Calculated properties

With r2SCAN, harmonic, we obtain for SiO2 (R-3c) a minimum optical phonon frequency at q = 0 (r2SCAN, imaginary given as negative) of 84 cm-1, a frequency of the top phonon branch at Γ at the r2SCAN level, ignoring LO-TO splitting of 1215 cm-1, a r2SCAN minimum phonon frequency ω_min over cell-doubling modes (< 0 if imaginary) of 79 cm-1, a wavenumber of the largest imaginary mode at the r²SCAN level (written as negative, 0 if absent) of 0 cm-1, a max. phonon freq. (r2SCAN) of 1257 cm-1 and a mode-averaged phonon frequency ω_avg from the r2SCAN meta-GGA of 568 cm-1. In experiments on SiO2 (P42/mnm), the highest zone-centre phonon is 966.2 cm⁻¹ (Raman).
With r²SCAN, we obtain for Pt2AuZn3 (P4/mmm) an ε2 at 0.5 eV excluding the intraband (Drude) term of 80, an ε2 at 0.75 eV excluding the intraband (Drude) term of 41, an ε2 at 1 eV excluding the intraband (Drude) term of 27, an ε2 at 1.25 eV excluding the intraband (Drude) term of 21, an ε2 at 1.5 eV excluding the intraband (Drude) term of 15 and an ε2 at 2 eV excluding the intraband (Drude) term of 8.8.
With GGA-PBEsol, we obtain for FeCo₅Ga₄ (P4/mmm) a bulk modulus K of 201 GPa.
Calculations on MnPt₉Au₂ (P4/mmm) (under biaxial strain of +1.5% in the (100) plane, other dimensions fixed) with optB88-vdW yield a theoretical VBM–CBM gap of 0.00 eV.
With r²SCAN, we obtain for Y3Al (Pm-3m) an average volume per atom of 27.4 Å3/atom.
Calculations on HfRhPdSn (F4̄3m) with r²SCAN yield an unscreened Drude ħω_p of 3.90 eV, a lowest plasmon energy ħω_pl of 14.13 eV, a total solar absorptance of an opaque surface of 51 %, a fraction of daylight transmitted by a 10-nm-thick film of 30 % and a mean imaginary dielectric constant ε₂ due to interband transitions at wavelengths of 800 to 2500 nm of 24.
Calculations on Ni₃CuAl₂ (P4/mmm) with GGA-PBEsol yield a heat of formation of -0.46 eV atom⁻¹.
Calculations on Mn₄As₆S₃ (R3m) with r²SCAN yield an average volume per atom of 19.6 Å3/atom.